1. HfZrO4 (space group Pc), Sc on Hf's site next to Y on Zr's site, an ordered alloy: HSE06 (remark: the host may rearrange around Sc_Hf–Y_Zr(+2); shallow levels aren't counted) highest stable charge 2 e
2. Rh2PdCu9 (space group P4/mmm): r2SCAN reflectance (450 nm) 56 %, reflectance (550 nm) 60 %, reflectance (633 nm) 64 %, reflectance (650 nm) 64 %
3. B6FeO18Sr6Y (space group R-3): r²SCAN+U and HSE06 static dielectric constant 10.9
4. AgGaLa2 (space group Fm-3m): r2SCAN shear modulus 18.7 GPa, Young's modulus 50.2 GPa, Poisson ratio 0.34, density 6.86 g/cm³, hydrostatic bulk modulus 53.8 GPa, universal anisotropy index 0.59
5. uraninite (uranium(IV) oxide): AM05 isotropic shear modulus 97.5 GPa, isotropic Young's modulus 255 GPa, isotropic Poisson's ratio 0.306, elastic constant C11 398 GPa, elastic constant C12 129 GPa, elastic constant C13 129 GPa; vs expt.: shear modulus = 82.2 GPa (fluorite, ceramic, 300 K, corrected to full density, sound speeds), Young's modulus = 180 GPa (fluorite), Poisson's ratio = 0.3 (typical ceramic), C11 = 396 GPa (298 K, ultrasonic pulse), C12 = 121 GPa (cubic, single crystal, 298 K)
6. Mg3O4Zn (space group Pm-3m): GW (G0W0@r²SCAN) calculated least direct gap 6.38 eV, quasiparticle weight at valence top 0.80, quasiparticle weight at conduction bottom 0.85, calculated band gap with spin-orbit coupling 5.11 eV, calculated least direct gap with spin-orbit coupling 6.37 eV
7. zinc-blende cadmium(II) telluride: HSE06+D3 calculated least direct gap 1.69 eV, density 5.96 g/cm³, energy above competing phases -250 meV/atom; vs expt.: band gap = 1.45 eV (298 K), density = 5.85 g/cm³ (300 K)
8. Sc3GaO (space group C2/c): r2SCAN shear modulus 45.7 GPa, Young's modulus 117 GPa, Poisson ratio 0.28, density 4.11 g/cm³, hydrostatic bulk modulus 89.3 GPa, universal anisotropy index 1.6